tetragonal MgPt4Al4 (No. 139)
functional: DFT-PBE
cell volume per atom: 15.2 Å^3/atom

SrCu2Si2 (I4/mmm)
functional: DFT (LDA)
cell volume per atom: 16.3 Å^3/atom
experiment: volume = 17.64 Å³/atom (diffraction)

Hf2PTe2 (R-3m)
functional: HSE06+D3
cell volume per atom: 22.9 Å^3/atom

hexagonal LuRh3Ge2 (No. 191)
functional: DFT-r2SCAN
cell volume per atom: 16.5 Å^3/atom

Ag2Cr2O7 (C2/m)
functional: r²SCAN+rVV10
cell volume per atom: 14.0 Å^3/atom
experiment: Ag2Cr2O7 (P-1): volume = 13.74 Å³/atom (diffraction)

cubic MgZn3S4 (No. 215)
functional: r²SCANh
cell volume per atom: 20.3 Å^3/atom

monoclinic mercury tungstate (No. 15)
functional: DFT-r2SCAN
cell volume per atom: 13.7 Å^3/atom
experiment: volume = 13.47 Å³/atom (295 K, diffraction)

monoclinic Sb2SeTe2 (No. 11)
functional: DFT-r2SCAN
cell volume per atom: 32.8 Å^3/atom
experiment: Sb2SeTe2 (R-3m): volume = 30.32 Å³/atom (302 K, diffraction)

tetragonal SiGeO4 (No. 109)
functional: rigid-ion Morse (force field)
cell volume per atom: 8.9 Å^3/atom

RbBiSbF7 (P21)
functional: DFT-r2SCAN
cell volume per atom: 18.2 Å^3/atom

orthorhombic FeSbAs (No. 31)
functional: DFT-r2SCAN
cell volume per atom: 18.5 Å^3/atom

tetragonal LiZn4Po5 (No. 82)
functional: r²SCAN+rVV10
cell volume per atom: 31.0 Å^3/atom